DFT-r2SCAN run on Nb2Mn3Fe in C2, monoclinic finished: states at the Fermi level = 0.85 per eV per atom
r2SCAN+rVV10 run on Ba2AgPaS5 in Cmc21, orthorhombic finished: energy of formation = -1.87 eV per atom
PET-OMAD-S (machine-learned potential) run on Ge5S4Se in I4/mmm, tetragonal (remark: without LO-TO splitting) finished: top optical phonon = 232 cm⁻¹
DFT-r2SCAN run on Sc4Au2ZnGa in R-3m, rhombohedral finished: mean interband ε2 from 800 to 2500 nm = 11
r2SCAN+rVV10 run on BaGa2Se4 in I422, tetragonal, at 600 K finished: frequency below which heat is carried in 100 nm grains (50%) = 52 cm-1, frequency below which heat is carried in 100 nm grains (90%) = 145 cm-1
HSE12+SOC run on TaSi2C3 in P63mc, hexagonal finished: density of states within about 0.4 eV of the Fermi level = 0.198 states/eV per atom
r2SCAN+U shifted to the HSE06 gap run on InCrF5 in Immm finished: refractive index at long wavelengths = 1.47, electronic permittivity = 2.15, refractive index at 589 nm = 1.48, birefringence at long wavelengths = 0.006, birefringence at 589 nm = 0.006, Abbe number = 54
DFT-r2SCAN run on Sc2CoSi2 in C2/m, monoclinic, Co(2p) photoemission peak, reference: CoTe2, in space group 164 finished: binding energy from the Fermi level = 778.19 eV, binding energy shift = 0.13 eV, initial state part of the shift = 0.36 eV, screening part of the shift = -0.24 eV
DFT-r2SCAN run on CeNi9Si4 in I4/mcm, tetragonal finished: energy of formation = -0.58 eV per atom
HSE06 with spin–orbit coupling run on Sc2S3 in C2/c finished: undoped conductivity over relaxation time (900 K) = 3.8e-05 ×10¹⁸ per Ω m s
vdW-DF3-opt2 run on bromellite (beryllia) finished: bulk modulus = 216 GPa [lab value: bulk modulus 224.4 GPa]
DFT-HSE06 run on chalcopyrite copper aluminum telluride, Te(3d5/2) photoemission peak finished: binding energy from the valence band top = 569.59 eV
r2SCAN+rVV10 run on SiO2(100) (P41212) on top of tetragonal CuInSe2(110) finished: shortest distance across = 2.04 Å
LDA (VWN) run on Ti2SiGe in Cmmm, orthorhombic finished: density of states within about 0.2 eV of the Fermi level = 0.635 states/eV per atom
DFT-r2SCAN run on Zn2Si2As3P in C2, monoclinic finished: electron density of states mass = 0.73 m_e, effective density of conduction states at 300 K = 1.6e+19 per cm³, distance to the next conduction band = 0.19 eV, hole mass = 0.35 m_e, hole density of states mass = 0.43 m_e, effective density of valence states at 300 K = 7e+18 per cm³
r2SCAN+rVV10 run on AgPb2BrCl4 in C2/m, monoclinic finished: nearest neighbours (Ag–Cl) = 2.75 Å, nearest neighbours (Pb–Cl) = 2.87 Å, nearest neighbours (Pb–Br) = 3.13 Å